DFT results

Task: estimate the r2SCAN+rVV10 result for Sb2TeY4 (space group I-42d).
Answer: Fermi-level density of states 0.71 per eV per atom

Task: estimate the DFT (r2SCAN) result for BiNi6Sb (space group Cmmm).
Answer: unit-cell edge length a 5.326 Å, cell length b 7.303 Å, lattice parameter c 5.369 Å, volumetric mass density 10.86 g/cm3 and mean nearest-neighbour (NN) spacing 2.609 Å

Task: estimate the DFT (r2SCAN) result for AgFe2Pd3 (space group P4/mmm).
Answer: DOS within ~0.4 eV of E_F 0.674 states/eV per atom, degree of spin polarisation around E_F -61.23 %, max. Γ phonon freq. (computed cell) 248.4 cm-1 and largest on-site spin moment 3.345 μB

Task: estimate the r2SCAN+U result for MgGa2VO6 (space group P1).
Answer: bulk modulus 200 GPa

Q: What does r2SCAN+U+rVV10 give for LiIn2CrBr6 (space group P21/c)?
A: The closest Cr–Br contact distance is 2.52 Å, the closest Li–Br contact distance is 2.68 Å and the closest In–Br contact distance is 3.29 Å.

Q: What does DFT (r2SCAN) give for Fe6HfZn6 (space group Immm)?
A: The partial DOS of Hf 5d states at E_F per eV and Hf atom is 0.71, the partial DOS of Fe 3d states at E_F per eV and Fe atom is 0.67 and the partial DOS of Zn 3d states at E_F per eV and Zn atom is 0.016.

Q: What does r2SCAN+rVV10 give for monoclinic HfO2 (space group P21/c) (no spin)?
A: The calculated smallest valence-to-conduction band separation at the same k-point is 4.66 eV.
When HfO2 (monoclinic, P21/c) is measured, the smallest direct gap is 5.61 eV (powder, 300 K, diffuse reflectance).

Q: What does r2SCAN+rVV10 shifted to the HSE06 gap give for AcKS4Si (space group P21/m)?
A: The long-wavelength refractive index is 2.12, the clamped-ion dielectric permittivity ε(∞) is 4.52, the refractive index at 589 nm is 2.19, the birefringence Δn at long wavelengths is 0.058, the Δn(589 nm) is 0.068 and the Abbe's number is 23.

Task: estimate the HSE06 + spin-orbit coupling result for electrons in Bi2CaSr2 (space group P-3m1).
Answer: S (900 K, doping 1e+18 cm⁻³) -147 μV/K, S (900 K, doping 1e+19 cm⁻³) -197 μV/K and S (900 K, doping 1e+20 cm⁻³) -133 μV/K

Task: estimate the r2SCAN+rVV10 result for Bi9CaLa2 (space group P4/mmm).
Answer: ω_p 5.25 eV, root mean square (RMS) electron velocity on the Fermi surface 7.84 ×10⁵ m/s, resistivity–mean free path product (ρλ) 15.2 ×10⁻¹⁶ Ω m², ω_p,min 4.49 eV, ω_p,max 5.59 eV and figure of merit ρλ along the optimal transport axis 13.8 ×10⁻¹⁶ Ω m²

Task: estimate the hybrid DFT (HSE06) result for Bi2O2Sr5 (space group Ima2).
Answer: calculated smallest valence-to-conduction band separation at the same k-point 1.60 eV, volumetric mass density 5.40 g/cm3 and energy relative to competing phases 52 meV per atom

Q: What does PET-OMAD-S (machine-learned potential) give for AgCuIn2Se4 (space group I-4) (+1.5% shear strain between [001] and [100])?
A: The lowest ω_opt(Γ) (< 0 if imaginary) is 34.33 cm-1.